Calculations on InSbSe2 in R-3m with GAM yield an E_f of -0.16 eV/atom. Calculations on Ni₁₂In₂AlTe₂ in I4mm with GGA-PBEsol yield an E_f of -0.20 eV/atom. With PBEsol+D3, we obtain for Li₅PS in P4/mmm an E_f of -1.04 eV/atom. With r²SCAN, we obtain for Na₂Mg₂WO₆ in C2/m an E_f of -2.50 eV/atom. With r2SCAN+D3(BJ), we obtain for SrAl2Te4 in I422 an E_f of -0.99 eV/atom. Calculations on ScZrN in P6̄m2 with MS1 yield an E_f of -1.26 eV/atom. Calculations on SrCoTeO5 in C2/c with r2SCAN+U yield an E_f of -1.88 eV/atom. Calculations on CdHgZn2Se4 in P-42m with SOGGA yield an E_f of -0.47 eV/atom. With r²SCAN, we obtain for HfZr₂Ir₃ in Immm an E_f of -1.01 eV/atom. With r2SCAN+rVV10, we obtain for C₁₄H₁₂F₂O₈Zn in C2/c an E_f of -0.65 eV/atom. With r²SCAN, we obtain for Ti8Ta in I4/mmm an E_f of 0.10 eV/atom. Calculations on TaMo₅ in Cmmm with r²SCAN yield an E_f of -0.09 eV/atom. Calculations on LiAcI₄ in C2/m with r2SCAN+rVV10 yield an E_f of -1.58 eV/atom. Calculations on CmCd₃P₃ in P6₃/mmc with r²SCAN yield an E_f of -0.59 eV/atom. Calculations on InGaO₃ in Pnma (NSP calculation) with r2SCAN+U yield an E_f of -2.00 eV/atom. Calculations on B₃AlP₃As in Pmm2 with SCAN+rVV10 yield an E_f of -0.29 eV/atom. With vdW-DF3-opt1, we obtain for GaB₃PAs₃ in Cm (remark: doubtful: it includes the strain energy of another functional's geometry) an E_f of -0.03 eV/atom. Calculations on HfW2TiSi4 in Pm with r²SCAN yield an E_f of -0.39 eV/atom. With LAK, we obtain for B2 ScAu an E_f of -0.74 eV/atom. In the lab, ScAu (Pm-3m) shows a formation enthalpy of -0.789 eV/atom. Calculations on Sc₂AuGe in P2₁/m with r²SCAN yield an E_f of -0.86 eV/atom. Calculations on ErCoGe in P6̄2m with r²SCAN yield an E_f of -0.64 eV/atom. Calculations on Cr8Al in I4/mmm with r²SCAN (remark: doubtful: it includes the strain energy of another functional's geometry) yield an E_f of 0.22 eV/atom. Calculations on BaGdGe₂ in Cmcm with PET-OMat-S (machine-learned potential) yield an E_f of -0.70 eV/atom. Calculations on KCaNb₂O₆F in Imma with r²SCAN yield an E_f of -3.11 eV/atom.